| Formula | Symmetry | Case | Method | Remark | Result | observed |
|---|---|---|---|---|---|---|
| tetragonal Ti4Se5 | I4/m | - | GFN1-xTB (tight binding) | - | G_Hill 14.61 GPa; polycrystalline Young's modulus (Hill) 40.71 GPa; elastic stiffness coefficient c11 99.00 GPa; elastic stiffness coefficient c12 55.23 GPa; elastic stiffness coefficient c13 32.79 GPa; elastic stiffness coefficient c33 135.6 GPa | - |
| orthorhombic In4PtIrBa2 | Amm2 | - | PET-OMat-S (machine-learned potential) | - | G_Hill 18.79 GPa; polycrystalline Young's modulus (Hill) 49.69 GPa; Hill-averaged Poisson ratio 0.322; speed of sound (longitudinal, polycrystalline) 2.912 km/s; polycrystalline transverse sound velocity 1.491 km/s; Debye temperature Θ_D from the average sound velocity 164.7 K | - |
| tetragonal Sc2ZnGeN4 | I-42m | - | PET-OMat-S (machine-learned potential) | - | G_Hill 53.13 GPa; polycrystalline Young's modulus (Hill) 141.4 GPa; elastic stiffness coefficient c11 183.9 GPa; elastic stiffness coefficient c12 119.1 GPa; elastic stiffness coefficient c13 112.3 GPa; elastic stiffness coefficient c33 195.2 GPa | - |
| hexagonal PdYAs | P63mc | - | MACE-MPA-0 (machine-learned potential) | - | G_Hill 40.02 GPa; polycrystalline Young's modulus (Hill) 106.4 GPa; elastic stiffness coefficient c11 191.8 GPa; elastic stiffness coefficient c12 123.6 GPa; elastic stiffness coefficient c13 64.51 GPa; elastic stiffness coefficient c33 114.3 GPa | - |
| tetragonal Sn2GeSi | P-4m2 | - | LDA | - | G_Hill 34.22 GPa; polycrystalline Young's modulus (Hill) 85.99 GPa; elastic stiffness coefficient c11 109.0 GPa; elastic stiffness coefficient c12 25.01 GPa; elastic stiffness coefficient c13 42.90 GPa; elastic stiffness coefficient c33 90.21 GPa | - |
| As2SeTe2 | R-3m | on the lattice of Sc2SeTe2 | r2SCAN+rVV10 | - | G_Hill 20.05 GPa; polycrystalline Young's modulus (Hill) 48.61 GPa; elastic stiffness coefficient c11 96.48 GPa; elastic stiffness coefficient c12 17.91 GPa; elastic stiffness coefficient c13 12.51 GPa | - |
| rhombohedral Mn3Si | R-3m | - | PET-OMat-S (machine-learned potential) | - | G_Hill 68.28 GPa; polycrystalline Young's modulus (Hill) 168.6 GPa; Hill-averaged Poisson ratio 0.235; speed of sound (longitudinal, polycrystalline) 5.356 km/s; polycrystalline transverse sound velocity 3.153 km/s; Debye temperature Θ_D from the average sound velocity 458.8 K | - |
| NaCl-type InSb | - | - | MACE-MPA-0 (machine-learned potential) | - | G_Hill 18.09 GPa; polycrystalline Young's modulus (Hill) 47.98 GPa; elastic stiffness coefficient c11 104.0 GPa; elastic stiffness coefficient c12 16.93 GPa; elastic stiffness coefficient c44 9.09 GPa; Hill-averaged Poisson ratio 0.326 | InSb (F-43m): shear modulus = 22.1 GPa (isotropic average of measured elastic constants), Poisson's ratio = 0.298 (isotropic average of measured elastic constants); InSb (zincblende, F-43m): Young's modulus = 61.9 GPa (isotropic polycrystal average) |
| monoclinic GeSi3O8 | C2/m | - | PET-OMAD-S (machine-learned potential) | - | G_Hill 188.7 GPa; polycrystalline Young's modulus (Hill) 458.7 GPa; Hill-averaged Poisson ratio 0.215; speed of sound (longitudinal, polycrystalline) 10.42 km/s; polycrystalline transverse sound velocity 6.277 km/s; Debye temperature Θ_D from the average sound velocity 1024 K | - |
| cubic PtZnTiMg | F-43m | - | MACE-MPA-0 (machine-learned potential) | - | G_Hill 46.83 GPa; polycrystalline Young's modulus (Hill) 124.4 GPa; Hill-averaged Poisson ratio 0.328; speed of sound (longitudinal, polycrystalline) 4.579 km/s; polycrystalline transverse sound velocity 2.317 km/s; Debye temperature Θ_D from the average sound velocity 308.0 K | - |
| rhombohedral BiInTe2 | R-3m | - | PET-OMat-S (machine-learned potential) | - | G_Hill 13.93 GPa; polycrystalline Young's modulus (Hill) 35.20 GPa; elastic stiffness coefficient c11 44.80 GPa; elastic stiffness coefficient c12 10.49 GPa; elastic stiffness coefficient c13 19.88 GPa; elastic stiffness coefficient c33 32.82 GPa | - |
| trigonal Zn2MgS2Se | P3m1 | - | PET-OMat-S (machine-learned potential) | - | G_Hill 24.74 GPa; polycrystalline Young's modulus (Hill) 65.08 GPa; elastic stiffness coefficient c11 99.38 GPa; elastic stiffness coefficient c12 41.19 GPa; elastic stiffness coefficient c13 34.83 GPa; elastic stiffness coefficient c33 107.7 GPa | - |
| orthorhombic Mg3PdIr2 | Cmmm | - | SevenNet-0 (machine-learned potential) | - | G_Hill 24.99 GPa; polycrystalline Young's modulus (Hill) 70.35 GPa; Hill-averaged Poisson ratio 0.407; speed of sound (longitudinal, polycrystalline) 3.982 km/s; polycrystalline transverse sound velocity 1.573 km/s; Debye temperature Θ_D from the average sound velocity 213.1 K | - |
| rhombohedral ZnLaPN | R3m | - | MACE-MPA-0 (machine-learned potential) | doubtful: it relaxed to a cell whose proportions differ from the given one's by over 8% | G_Hill 16.57 GPa; polycrystalline Young's modulus (Hill) 44.85 GPa; elastic stiffness coefficient c11 77.84 GPa; elastic stiffness coefficient c12 52.76 GPa; elastic stiffness coefficient c13 35.07 GPa; elastic stiffness coefficient c33 64.70 GPa | - |
| trigonal Zn2HgSSe2 | P3m1 | - | GGA-PBEsol | - | G_Hill 22.56 GPa; polycrystalline Young's modulus (Hill) 60.33 GPa; elastic stiffness coefficient c11 92.03 GPa; elastic stiffness coefficient c12 42.71 GPa; elastic stiffness coefficient c13 42.81 GPa; elastic stiffness coefficient c33 117.2 GPa | - |
| rhombohedral Pb5S3SeTe | R3m | - | SevenNet-l3i5 (machine-learned potential) | - | G_Hill 22.81 GPa; polycrystalline Young's modulus (Hill) 58.98 GPa; elastic stiffness coefficient c11 75.71 GPa; elastic stiffness coefficient c12 28.88 GPa; elastic stiffness coefficient c13 37.69 GPa; elastic stiffness coefficient c33 66.90 GPa | - |
| monoclinic Mg3SeTe2 | Cc | - | GGA-PBEsol | - | G_Hill 12.63 GPa; polycrystalline Young's modulus (Hill) 34.25 GPa; Hill-averaged Poisson ratio 0.356; speed of sound (longitudinal, polycrystalline) 3.925 km/s; polycrystalline transverse sound velocity 1.857 km/s | - |
| hexagonal GaNiPt | P63/mmc | - | GGA-PBEsol | - | G_Hill 75.10 GPa; polycrystalline Young's modulus (Hill) 201.9 GPa; elastic stiffness coefficient c11 338.8 GPa; elastic stiffness coefficient c12 188.5 GPa; elastic stiffness coefficient c13 125.0 GPa; elastic stiffness coefficient c33 386.1 GPa | - |
| tetragonal HfPb2O4 | P42/mbc | - | MACE-MPA-0 (machine-learned potential) | - | G_Hill 12.89 GPa; polycrystalline Young's modulus (Hill) 35.65 GPa; elastic stiffness coefficient c11 54.07 GPa; elastic stiffness coefficient c12 53.17 GPa; elastic stiffness coefficient c13 29.19 GPa; elastic stiffness coefficient c33 140.8 GPa | - |
| hexagonal GaKGe | P63/mmc | - | BEEF-vdW | doubtful: the smearing may have much effect on the result | G_Hill 18.00 GPa; polycrystalline Young's modulus (Hill) 43.45 GPa; elastic stiffness coefficient c11 74.85 GPa | - |
| tetragonal CdCsAs | P4/nmm | - | GGA-PBEsol | - | G_Hill 14.16 GPa; polycrystalline Young's modulus (Hill) 34.83 GPa; elastic stiffness coefficient c11 56.25 GPa; elastic stiffness coefficient c12 9.66 GPa; elastic stiffness coefficient c13 11.95 GPa; elastic stiffness coefficient c33 25.53 GPa | - |
| AgCu3In | P-1 | - | PET-OMat-S (machine-learned potential) | - | G_Hill 25.81 GPa; polycrystalline Young's modulus (Hill) 70.85 GPa; Hill-averaged Poisson ratio 0.373; speed of sound (longitudinal, polycrystalline) 3.767 km/s; polycrystalline transverse sound velocity 1.697 km/s; Debye temperature Θ_D from the average sound velocity 229.4 K | - |
| trigonal Ge2SnS2Se4 | P3m1 | - | rVV10 | - | G_Hill 14.77 GPa; polycrystalline Young's modulus (Hill) 39.05 GPa; elastic stiffness coefficient c11 95.13 GPa; elastic stiffness coefficient c12 34.30 GPa; elastic stiffness coefficient c13 25.52 GPa; elastic stiffness coefficient c33 30.19 GPa | - |
| rhombohedral SnGeSi3 | R3m | - | PET-OMat-S (machine-learned potential) | - | G_Hill 42.41 GPa; polycrystalline Young's modulus (Hill) 104.5 GPa; elastic stiffness coefficient c11 124.4 GPa; elastic stiffness coefficient c12 36.11 GPa; elastic stiffness coefficient c13 31.02 GPa; elastic stiffness coefficient c33 141.2 GPa | - |